According to r²SCAN, Hf2Sn4Ta2O13 in P1 has a volume of 14.7 Å³ per atom. According to WC, Mg2MoO5 in Cmcm has a volume of 12.1 Å³ per atom. According to r²SCAN, SrCa3F8 in Pm-3m has a volume of 14.1 Å³ per atom. According to optB88-vdW, Y2Si3 in Imm2 has a volume of 21.4 Å³ per atom. At the r²SCAN level, Nb3W(PO4)6 in R3 shows a volume of 14.4 Å³ per atom. At the r²SCAN level, Zr4GaC3 in P6_3/mmc shows a volume of 15.1 Å³ per atom. At the MACE-MPA-0 (machine-learned potential) level, Sr2IrGe in R3m shows a volume of 32.8 Å³ per atom. At the r²SCAN level, PbVO3 in P4mm shows a volume of 13.7 Å³ per atom. As measured, it has a volume of 13.53 Å³/atom (300 K, diffraction). At the r²SCAN level, Sr3AlAs3 in Cmce shows a volume of 28.8 Å³ per atom. Measurements on it find a volume of 28.48 Å³/atom (200 K, diffraction). According to HISS, CuGa3As2Te2 in P-4m2 has a volume of 24.7 Å³ per atom. According to r²SCAN, cubic Cu2O(SeO3) has a volume of 12.7 Å³ per atom. At the SevenNet-0 (machine-learned potential) level, FeCo2PdN in P4/mmm shows a volume of 10.7 Å³ per atom. At the GGA-PBEsol level, Fe3Sn2 in R-3m (-1.5% biaxial strain in the (0001) plane) shows a volume of 15.1 Å³ per atom. According to GGA-PBEsol, TiCo in Pm-3m (+2% biaxial strain in the (110) plane) has a volume of 12.9 Å³ per atom. According to SevenNet-0 (machine-learned potential), Sc4PdPt2Ga in R-3m has a volume of 18.4 Å³ per atom. According to BLYP, LaRh2SiAs in I4mm has a volume of 19.6 Å³ per atom.